Computed values

| Crystal | Symmetry | Case | Functional | Remark | Result | observed |
|---|---|---|---|---|---|---|
| Heusler Ni2HfAl | Fm-3m | - | r2SCAN | - | calculated band gap with spin-orbit coupling 0.00 eV | band gap 0 eV (a metal, no gap) |
| amorphous Si0.8Sc0.2O1.9 on GaN | - | - | dielectric-dependent PBE0 | a learned potential made the glass | calculated insulator gap 9.053 eV | - |
| BrMoNdO4 | P-1 | H_i | r²SCAN with HSE06 band edges | 4f levels left out | transition level above valence band (+1/0) 2.02 eV; transition level below conduction band (+1/0) 1.04 eV; transition level above valence band (0/-1) 2.84 eV; transition level below conduction band (0/-1) 0.23 eV | - |
| Al4La3Rh2 | C2/m | - | r2SCAN | - | bulk modulus 72 GPa | - |